formula & symmetry & case & method & Sommerfeld coefficient γ [mJ/(mol K²)] & expt. \\
\hline
Ga$_{3}$Fe$_{4}$Ge & P4/mmm, tetragonal & - & PBEsol+DMFT & 46.392 & - \\
Nb2SO3 & Pm & - & PBEsol+DMFT & 7.134 & - \\
SnPd$_{2}$Ti$_{2}$ & R-3m, rhombohedral & (0001) surface, thickness t = 9.5 Å & PBEsol+DMFT & 14.790 & - \\
CoPdNi4 & P3m1 & -1.2% uniaxial strain along [11-20] & PBEsol+DMFT & 113.76 & - \\
LaNiO3 & R-3c & - & PBEsol+DMFT & 9.925 & Sommerfeld coefficient = 11.7 mJ/(mol K²) (on a single crystal) \\
A15 IrTi$_{3}$ & - & +1.5% strain applied along the [110] axis & PBEsol+DMFT & 13.088 & IrTi3 (Pm-3n): Sommerfeld coefficient = 22.48 mJ/(mol K²) (from the heat capacity, on a polycrystal) \\
ZrTi2TaN & P4/mmm & - & PBEsol+DMFT & 8.835 & - \\
Ti$_{5}$Co$_{6}$Ta & Cmmm, orthorhombic & under an applied pressure of 20 GPa & PBEsol+DMFT & 47.52 & - \\